Calculated properties

* Al1 Ba2 Bi1 O6 [No. 166]: r²SCAN Ba 5p orbital occupancy per atom 5.9, centroid of the occupied Ba 5p PDOS (E<sub>VBM</sub> = 0) -10.68 eV, Bi 6s orbital occupancy per atom 0.9, centroid of the occupied Bi 6s PDOS (E<sub>VBM</sub> = 0) -8.92 eV, Bi 6p orbital occupancy per atom 1.2, centroid of the occupied Bi 6p PDOS (E<sub>VBM</sub> = 0) -4.16 eV
* (10-10) Al3 Ca1 Pd2 surface [No. 191], half a plane of Al termination above Pd: r²SCAN scalar surface stress ½ Tr f (positive if tensile) 1.0 N/m
* Se4 Te2 W3 [No. 187], hydrogen interstitial defect (H<sub>i</sub>), at the allowed chemical potentials that minimize its formation energy: r2SCAN+rVV10 with HSE06 band edges charge-state +1 formation energy (E<sub>F</sub> at the VB maximum) 0.28 eV, charge-state 0 formation energy (E<sub>F</sub> at the VB maximum) 1.32 eV
* As1 Cd1 P1 Sn1 [No. 9], electrons: HSE06 + SOC thermoelectric power (TEP) at 600 K with doping of 1e+18 per cubic centimetre -237 μV K⁻¹, thermoelectric power (TEP) at 600 K with doping of 1e+19 per cubic centimetre -92 μV K⁻¹
* MnAlO3 [R-3]: r²SCAN (remark: not the ground state) D<sub>calc</sub> 4.625 g/cc, mean nearest-neighbour (NN) spacing 1.891 Å, lattice constant a 4.912 Å, unit-cell edge length c 13.39 Å, mean Mn-site bond distance (CN = 6) 2.028 Å
* stannite Cu2CdGeSe4 [I-42m], Sb substituting for Cd, 1 in 5: r2SCAN0 (remark: doubtful) calculated largest gap near E<sub>F</sub> 1.650 eV; vs observed: undoped Cu2CdGeSe4 (stannite, I-42m): band gap = 1.29 eV (300 K, indirect)
* Fe<sub>2</sub>AlB<sub>2</sub> MAB phase, under uniaxial strain of +1.2% in the [100] direction: r²SCAN atomic volume 9 A^3/atom; vs observed: unstrained Fe2AlB2 (Cmmm): volume = 9.28 Å³/atom (diffraction)
* RbAg3S2 [C2/m]: r²SCAN m*<sub>h</sub>,b 0.34 m_0, hole effective mass at 26° from the c* axis 2.7 m_0, hole effective mass along a direction 4° from [10−1] 7.1 m_0
* As1 Mg1 P1 Si1 [No. 9]: HSE electronic contribution to the dielectric constant 7.98, n 2.82, birefringence Δn 0.053, normal-incidence reflectance below the band gap 0.228, α<sub>e</sub> 14.7 Å³ per formula unit
* La4Sb2O [I4/mmm]: r2SCAN+rVV10 average La Bader charge 1.30 e, average Sb Bader charge -1.89 e, average O Bader charge -1.42 e
* S6 Sn1 Ta3 [No. 193]: PBEsol + SOC Drude plasma energy 2.3 eV, square root of the mean-square Fermi velocity 0.41 ×10⁶ m/s, ω<sub>log</sub> 17 meV, λ-weighted rms phonon frequency √⟨ω²⟩ 23 meV, EPC constant λ × second moment of the phonon energy ⟨ω²⟩ 140 meV², phonon energy at which the cumulative electron-phonon coupling λ(ω) reaches half its total 16 meV
* Sr4Os6O19 [I23]: r2SCAN, at 300 K with vibrations vibrationally corrected r²SCAN volume at 300 K 13.54 A^3/atom
* Ba1 Bi4 Mg5 [No. 164], barium self-interstitial (Ba<sub>i</sub>): HSE (remark: further charges may be stable) (2+/1+) thermodynamic transition level above the valence band edge 0.56 eV, (2+/1+) thermodynamic transition level below the conduction band edge 0.03 eV, (1+/0) thermodynamic transition level above the valence band edge 0.59 eV, (1+/0) thermodynamic transition level below the conduction band edge 0.00 eV
* Ba4 Fe3 O10 [No. 139]: r2SCAN+U modulus of rigidity (G) 65.3 GPa, modulus of elasticity 166 GPa, Poisson's ratio 0.27, D<sub>calc</sub> 6.34 g/cc, K 121 GPa, universal elastic anisotropy index 0.25
* Ge1 S1 Sn1 Te1 [No. 6], uniaxial [010] strain of +3%, laterally clamped: rev-vdW-DF2 conduction-band effective mass 0.24 m_0
* Ca<sub>2</sub>MgSi<sub>2</sub>O<sub>7</sub> (dicalcium magnesium disilicate) [No. 113], holes: HSE06 + SOC thermoelectric power (TEP) at 300 K with doping of 1e+18 per cubic centimetre 753 μV K⁻¹, thermoelectric power (TEP) at 300 K with doping of 1e+19 per cubic centimetre 555 μV K⁻¹, thermoelectric power (TEP) at 300 K with doping of 1e+20 per cubic centimetre 359 μV K⁻¹, thermoelectric power (TEP) at 300 K with doping of 1e+21 per cubic centimetre 180 μV K⁻¹
* Na1 O6 Rb1 Ta2 [No. 225]: r²SCAN (remark: doubtful) hole effective mass (harmonic mean over directions) 1.514 m_0
* At1 H2 K1 [No. 11]: r2SCAN+rVV10 shifted to the HSE06 gap refractive index n for 589 nm light polarised almost normal to the a–b plane 1.71, real part of the refractive index at 589 nm with the electric field 9° off the a axis 1.75, refractive index n<sub>b</sub> at 589 nm 1.76
* NbSe<sub>2</sub> (niobium diselenide) [No. 194], yttrium replacing niobium (Y<sub>Nb</sub>) (site 2 of 2), sublattice concentration 1/12: rVV10 substitution energy E<sub>sub</sub> -0.7 eV
* La1 Mg2 Rh2 [No. 139]: r²SCAN shortest Rh–Rh distance 2.54 Å, d<sub>NN</sub>(Mg–Rh) 2.68 Å, d<sub>NN</sub>(La–Rh) 3.20 Å
* CaIrZnSi2 [I-4m2]: r²SCAN imaginary part of the dielectric constant due to interband transitions at 0.5 eV 57, imaginary part of the dielectric constant due to interband transitions at 0.75 eV 39, imaginary part of the dielectric constant due to interband transitions at 1 eV 31, imaginary part of the dielectric constant due to interband transitions at 1.25 eV 24, imaginary part of the dielectric constant due to interband transitions at 1.5 eV 17, imaginary part of the dielectric constant due to interband transitions at 2 eV 9.7
* germanium (110) covered by zinc germanium arsenide (110): r2SCAN+rVV10 (remark: not checked against measurements) barrier height for holes going from ZnGeAs<sub>2</sub> to Ge -0.42 eV, barrier height for electrons going from Ge to ZnGeAs<sub>2</sub> -0.19 eV
* AlVO4 [C2/m], Mo on V's site: r2SCAN with HSE06 band edges (remark: further charges may be stable) unpaired-electron count n<sub>unp</sub> at a net charge of +1 0.00, unpaired-electron count n<sub>unp</sub> at a net charge of 0 1
* C4H5CdClN2O3 [P2_1/c, No. 14]: r2SCAN+rVV10 d<sub>NN</sub>(O–H) 0.97 Å, d<sub>NN</sub>(N–H) 1.02 Å, d<sub>NN</sub>(C–H) 1.08 Å, d<sub>NN</sub>(C–O) 1.26 Å, shortest N–N distance 1.33 Å, d<sub>NN</sub>(C–N) 1.34 Å
* Ag<sub>3</sub>AsS<sub>4</sub> (silver thioarsenate) [No. 31], S 2p core level, reference: 2H-TaS2, in space group 194: r²SCAN binding energy below the valence band edge 161.55 eV, shift in binding energy 0.74 eV, core-level shift in the initial-state approximation 0.40 eV, final-state part of the XPS binding energy shift 0.34 eV
* GaAl3N4 [Amm2], -1% uniaxial strain along [100]: GGA-PBEsol strain energy E<sub>s</sub> 1.055 meV per atom, uniaxial stress (tension positive) -3.114 GPa
* ordered CuIn<sub>1.5</sub>Ga<sub>0.5</sub> [No. 115]: r²SCAN d<sub>NN</sub>(Cu–Ga) 2.63 Å, d<sub>NN</sub>(Cu–In) 2.63 Å
* AlIr2O6 [P321]: r²SCAN modulus of the O atomic spin moment with SO coupling 0.08 Bohr magnetons
* Ba2 Ga4 Pd3 Zn1 [No. 115]: r²SCAN Ba 5d partial density of states at the Fermi level per eV per Ba atom 0.57, Pd 4d partial density of states at the Fermi level per eV per Pd atom 0.21, Zn 3d partial density of states at the Fermi level per eV per Zn atom 0.014, Ga 4s partial density of states at the Fermi level per eV per Ga atom 0.054, Ga 4p partial density of states at the Fermi level per eV per Ga atom 0.71
* SrCuScSe3 [P21/m]: r2SCAN + SOC (remark: The undoped crystal's own electrons and holes change the coefficient by 10 μV/K or more up to 10¹⁸ per cm³ at 600 K and up to 10¹⁹ at 900 K, and the second set's often at heavier doping and lower temperature too. Those values, of which some even have their sign reversed, hang on the gap, and on giving electrons and holes the same relaxation time. r2SCAN usually makes a gap too narrow. HSE06 gives these bands a gap of 1.27 eV) undoped thermopower at 300 K with ∇T along the direction of best electrical conduction -15 μV K⁻¹, undoped thermopower at 600 K with ∇T along the direction of best electrical conduction -13 μV K⁻¹, undoped thermopower at 900 K with ∇T along the direction of best electrical conduction -21 μV K⁻¹, zero-doping Seebeck coefficient at 300 K in the second most conductive principal direction -899 μV K⁻¹, zero-doping Seebeck coefficient at 600 K in the second most conductive principal direction -570 μV K⁻¹, zero-doping Seebeck coefficient at 900 K in the second most conductive principal direction -425 μV K⁻¹
* Mn1 Re3 Ti2 W10 [No. 166], double counting: fixed, bands: pbesol, kelvin: 600: PBEsol+DMFT at 600 K with a fixed double counting spectral weight on magnetic ions normalised to the total at the poorer edge of the DMFT energy gap, assigned 0 if there is no gap or a broad band sets it 0.00 %
* Na2Y2HfSe6 [C2/m]: r2SCAN+rVV10 conduction-band effective mass 0.59 m_0